DFT results

In the lab, Y (P63/mmc) shows a density of 4.478 g/cm³ (α, hcp) and a = 3.648, c = 5.732 Å (literature value to which the La-Y film series was scaled).
Q: What does DFT-PBEsol give for hcp Y in P63/mmc?
A: The density is 4.713 g/cm³, the mean distance to the nearest neighbour is 3.478 Å, the lattice constant a is 3.602 Å, the lattice constant c is 5.575 Å and the mean distance from the Y site to its 12 nearest neighbours is 3.540 Å.

Experimentally, Ca3V2O8 (II, trigonal, R3c) has a density of 3.172 g/cm³.
Task: estimate the DFT-r2SCAN result for Ca$_{3}$V$_{2}$O$_{8}$ in C2/m.
Answer: density 3.46 g/cm³, energy above competing phases 0 meV/atom and cohesive energy 6.02 eV/atom